Simulation summary

We ran DFT (PBEsol) on barium antimonate (P-31m, trigonal) (remark: without LO-TO splitting) and found that its highest Γ-point phonon frequency is 643 cm-1.
When the C2 Mo1 Ta1(11-20) surface (P-6m2, hexagonal) (7.4 Å film) is calculated with DFT (PBEsol), the E_vac − EF is 4.2 eV.
When titanium trichloride (P-1, triclinic) is calculated with r²SCAN+U, the max. atomic moment is 0.81 μ_B and the saturation magnetisation μ_0M_s is 0.00 T.
Experiment gives the (111) surface of TiPt3 (Pm-3m) a work function of 5.02 eV (single crystal, (111) face, ultraviolet photoelectron spectroscopy). We ran r2SCAN meta-GGA on the Cu3Au-type TiPt3(111) surface (13.5 Å film) and found that its E_vac − EF is 5.3 eV.